We ran HSE06 on SrCu₂Sn₂ (C2/m, #12) (+2% uniaxial strain along [001], other dimensions held) and found that its computed electronic band gap is 0.00 eV.
When zircon-type holmium orthovanadate is calculated with r2SCAN (remark: 4f levels left out), the computed electronic band gap is 3.32 eV. As measured, it has a band gap of 3.79 eV (optical absorption).
When BaCrCoP2 (I-4m2) is calculated with HSE06, the computed electronic band gap is 0.00 eV.
We ran r²SCAN+rVV10 on GeSi₂N₄ (P2₁/m, #11) and found that its computed electronic band gap is 4.27 eV.
When Ga₃N₂Sb (Cm, #8) is calculated with HSE12, the computed electronic band gap is 0.00 eV.
When Zr₃S₃Se₂Te (P3m1, #156) (-2.4% biaxial strain in the (0001) plane) is calculated with optB86b-vdW, the computed electronic band gap is 0.00 eV.
We ran HSE06 on Tl₂BiP₂S₇ (C2/c, #15) and found that its computed electronic band gap is 2.78 eV.
We ran r2SCAN on MgZnSn (P63mc) and found that its computed electronic band gap is 0.00 eV.
When Cu₂HgSnSeS₂Te (Cm, #8) is calculated with BEEF-vdW, the computed electronic band gap is 0.00 eV.
When CuGeF6 (P-1) (-0.5% biaxial strain in the (001) plane) is calculated with evGW@r²SCAN, the computed electronic band gap is 9.33 eV.
We ran HSEsol on AlB₃P₃As (Cm, #8) and found that its computed electronic band gap is 1.15 eV.
When hcp titanium (-1% uniaxial strain along [0001]) is calculated with HSE06, the computed electronic band gap is 0.00 eV. As measured, unstrained Ti (P63/mmc) has a band gap of 0 eV (a metal, no gap).
We ran HSE06 on CaCuGa₆ (P4/mmm, #123) and found that its computed electronic band gap is 0.00 eV.
We ran r²SCAN+rVV10 on RbLiSnAs₂ (C2/m, #12) and found that its computed electronic band gap is 0.21 eV.
We ran HSE06+D3 on Cd₂AuGaTe₄ (I-42m, #121) and found that its computed electronic band gap is 1.02 eV.
We ran HSE06 on NaCrHfS₄ (P2/m, #10) and found that its computed electronic band gap is 2.16 eV.
We ran rev-vdW-DF2 on VOF3 (Aem2) and found that its computed electronic band gap is 3.02 eV.
We ran r²SCAN+rVV10 on RhSe₆Cl₃ (R-3c, #167) and found that its computed electronic band gap is 2.06 eV.
When PrFeGe₂ (Cmcm, #63) is calculated with PBEsol+DMFT (remark: 4f levels left out), the computed electronic band gap is 0.00 eV.
We ran HSE06 on Ru₂Al₃ (I4/mmm, #139) (at 2.5 GPa) and found that its computed electronic band gap is 0.00 eV.
We ran HSE06 on Ba₂Ag₂SeS₂ (C2/m, #12) and found that its computed electronic band gap is 1.94 eV.
When ThCu₃Al₂ (Cmmm, #65) is calculated with r2SCAN, the computed electronic band gap is 0.00 eV.
We ran r²SCAN+rVV10 on La₃SbAs₂ (Immm, #71) and found that its computed electronic band gap is 0.00 eV.
We ran HSE06 on Sr₃CaO₄ (Pm-3m, #221) and found that its computed electronic band gap is 4.84 eV.
When rhabdophane-type yttrium phosphate is calculated with HSE06, the computed electronic band gap is 7.26 eV. In the lab, YPO4 (I41/amd) shows a band gap of 8.1 eV.
We ran HSE06 on Ca₃PdP₂ (Pnma, #62) and found that its computed electronic band gap is 0.71 eV.
When Ir₃AlB (R-3m, #166) (on the lattice of Ir3InB) is calculated with PBEsol, the computed electronic band gap is 0.00 eV.
We ran LDA on CoPtAl₂ (P2₁, #4) and found that its computed electronic band gap is 0.00 eV.
We ran HSE06 on a random alloy of La0.875Y0.125ScO3 (Pnma) and found that its computed electronic band gap is 5.88 eV.
When BiGaCl (P-1, #2) is calculated with HSE06, the computed electronic band gap is 0.00 eV.
We ran vdW-DF-cx on Sc5HfAg4 (P4/mmm) and found that its computed electronic band gap is 0.00 eV.
When NaTi2(P2O7)2 (P1) is calculated with HSE06, the computed electronic band gap is 1.81 eV.